Calculated properties

[r²SCAN+rVV10] Cmcm CaTi2O4(001)/F-43m GaN(100) (remark: this method failed a lab check: work of separation): W_sep = 3.85 J/m2
[r2SCAN meta-GGA] orthorhombic CoNi5 [#65] (remark: metallic, and in good metals electrons carry most of the heat): carrier thermal conductivity LσT at 300 K calculated with PBEsol = 390 W m⁻¹ K⁻¹, ratio of bulk modulus to shear modulus = 2.12, longitudinal speed of sound = 6.20 km s⁻¹, shear wave velocity = 3.34 km s⁻¹, Debye velocity = 3.73 km s⁻¹, Debye temperature TD = 506 K, κL,min = 1.5 W m⁻¹ K⁻¹
[r2SCAN meta-GGA] Cu2InScO4 [C2/m]: softest optical mode frequency at q = 0 (negative if unstable) = 72.28 cm⁻¹, average lattice thermal conductivity at 300 K = 19.32 W m⁻¹ K⁻¹, average lattice thermal conductivity of the isotopically pure crystal at 300 K = 19.63 W m⁻¹ K⁻¹
[r2SCAN meta-GGA] orthorhombic MgRh2P [#62]: E_f = -0.79 eV atom⁻¹
[r²SCAN + spin-orbit coupling] hexagonal LaMn6Sn4Ge2 [#191]: La orbital moment for magnetization along the c axis = -0.004 μ_B
[r2SCAN meta-GGA] Ba4Fe4O11 [Amm2]: maximum altermagnetic spin splitting = 0.25 eV, average altermagnetic spin splitting = 0.029 eV, E(lowest non-altermagnetic order) − E(lowest altermagnetic order) = 0.0 meV per magnetic atom
[r2SCAN meta-GGA] orthorhombic Y3RhPt2ZnIn2 [#38]: Vzz at the Rh nucleus = -5.49 ×10²¹ V/m², quadrupole asymmetry parameter for rhodium = 0.34, Vzz at the Zn nucleus = 2.22 ×10²¹ V/m², quadrupole asymmetry parameter for zinc = 0.29, Zn quadrupolar coupling constant CQ (absolute value) = 6.54 MHz, frequency of the uppermost Zn NQR line = 1.93 MHz
[TM] tetragonal ordered Zr0.5Ti0.5PtPd2 [#123] (remark: doubtful: it includes the strain energy of another functional's geometry): E_f = -0.80 eV atom⁻¹
[r2SCAN meta-GGA] rhombohedral ordered Mg0.5Cd0.5S [#160]: √⟨u²⟩ per Cartesian component for Mg at 298 K = 0.118 Å, √⟨u²⟩ per Cartesian component for Cd at 298 K = 0.130 Å, √⟨u²⟩ per Cartesian component for S at 298 K = 0.114 Å
[r2SCAN meta-GGA] tetragonal Pt9Sn2Sb [#123]: lightness (L*) = 83, CIELAB red-green coordinate a* = -3, b* (CIELAB color) = 3, CIE 1976 a,b chroma = 4
[r2SCAN meta-GGA] orthorhombic RbBe2PH2 [#63], T/K = 600: lattice thermal conductivity along the a axis = 0.97 W m⁻¹ K⁻¹, lattice contribution to the b-axis thermal conductivity = 0.93 W m⁻¹ K⁻¹, κ_lat (c axis) = 5.9 W m⁻¹ K⁻¹
[r2SCAN meta-GGA] hexagonal Ba2Sr3InGa5 [#187]: first-neighbor distance r(Ga–Ga) = 2.66 Å, minimum Sr–Ga interatomic distance = 3.40 Å, minimum Sr–In interatomic distance = 3.40 Å, minimum Ba–Ga interatomic distance = 3.58 Å
[r²SCAN with HSE06 band edges] Sr3WN4 [Pmn21], N on W's site: (2+/1+) charge transition level above the VBM = 1.52 eV, (2+/1+) charge transition level below the CBM = 1.61 eV, (1+/1−) charge transition level above the VBM = 1.86 eV, (1+/1−) charge transition level below the CBM = 1.26 eV
[r2SCAN meta-GGA] triclinic Li3Pu2Cl8 [#2]: magnitude of the Pu spin magnetic moment with spin-orbit coupling = 4.93 μ_B, total spin magnetic moment with spin-orbit coupling = 10.72 μB per formula unit
[r2SCAN meta-GGA] orthorhombic Ca2MoCu [#26]: volume per atom = 27.8 A^3/atom
[an optimally tuned hybrid with spin-orbit coupling] orthorhombic lanthanum scandium oxide [#62], single point on the r2SCAN geometry: calculated bandgap energy = 6.38 eV [expt.: band gap = 6.0 eV (onset of optical conductivity)]
[DFT (PBEsol)] monoclinic ordered Zr0.25Ti0.75Si0.875Ge0.125 [#8], neutral silicon vacancy (VSi) (site 4 of 5), pure-element reservoirs, 32-atom supercell: ΔEf = 3.03 eV
[r²SCAN+U] monoclinic TaMo2O8 [#8]: per cent change in a-axis length for a unit-cell volume change of 1 per cent = 0.08, relative change in lattice constant b (%) for a volume expansion of 1% = -0.01, Δc/c (%) per 1% ΔV/V = 0.98
[r2SCAN meta-GGA] rhombohedral Zn7S4Te3 [#160], iodine atom occupying a tellurium lattice site (ITe) (site 1 of 3), sublattice concentration 1/9: ΔE_sub = 1.33 eV
[HSE06+BSE] α-perfluoromethane [#15]: EB of the lowest-lying direct exciton = 3.407 eV, first bright exciton energy EX = 9.573 eV, refractive index at λ = 589 nm from the Bethe–Salpeter equation = 1.336
[r2SCAN meta-GGA] monoclinic TiPd8In2 [#12]: lightness (L*) = 85, CIELAB red-green coordinate a* = -1, b* (CIELAB color) = 4, CIE 1976 a,b chroma = 4
[r²SCAN+U] hexagonal Sr4Mn3Ge3O15 [#176]: lightness (L*) = 40, CIELAB red-green coordinate a* = 2, b* (CIELAB color) = -5, CIE 1976 a,b chroma = 5
[r2SCAN meta-GGA] tetragonal magnesium gallium oxide [#91] (remark: signs depend on the cell's orientation): piezoelectric stress coefficient e14 = -0.02 C/m²
[r²SCAN+rVV10] trigonal EuMg2Sb2 [#164], T/K = 600: κL = 2.8 W m⁻¹ K⁻¹, monoisotopic lattice thermal conductivity = 2.9 W m⁻¹ K⁻¹, κ_lat (grain size 100 nm) = 2.1 W m⁻¹ K⁻¹, thermal diffusivity α (lattice only) = 2.0 mm²/s, CV/V = 1.41 MJ/(m³ K), heat-capacity-weighted anharmonic linewidth (% of frequency) = 2.0
[r2SCAN meta-GGA] alpha-quartz silicon(IV) oxide, boron–magnesium defect pair (BSi–MgSi): Eb (energy released on pairing) for (B(Si)-Mg(Si))^{2-} from B(Si)^{1-} + Mg(Si)^{1-} = 0.01 eV
[HSE03] cubic MnFe2In [#225]: calculated bandgap energy = 0.00 eV
[r²SCAN with HSE06's shift] a-Al-Ti-Hf-O (cation ratio Al:Ti:Hf = 68:25:7) (remark: a learned potential made the glass): calculated Eg (Tauc) = 4.253 eV, index of refraction (n) for 633 nm light = 1.906
[HSE06 hybrid DFT] 4H-carborundum [#186], magnesium–vacancy defect pair (MgSi–VC): (1+/0) charge transition level above the VBM = 0.33 eV, donor ionization energy (1+/0) = 2.81 eV, acceptor ionization energy (0/1−) = 2.25 eV, (0/1−) charge transition level below the CBM = 0.89 eV, (1−/2−) charge transition level above the VBM = 2.86 eV, (1−/2−) charge transition level below the CBM = 0.28 eV
[r2SCAN meta-GGA] tetragonal GaSnSbO6 [#102], (210) slab (remark: may be polar): surface energy γ = 1.60 J/m2
[r²SCAN+rVV10 with HSE06 band edges] Cmcm CrB(010)/R3m InGaZnO4(11-20) (remark: this method failed a lab check: a barrier's change between two metals on one substrate): electron injection barrier = 0.07 eV, hole injection barrier = 2.92 eV
[DFT (PBEsol)] Rb3AuC4N4 [R3c], on the lattice of K3AuC4N4: calculated bandgap energy = 4.34 eV
[r2SCAN meta-GGA] orthorhombic Tm3Co2Si3 [#63] (remark: 4f moments left out): magnetization M = 0.00 Bohr magnetons per atom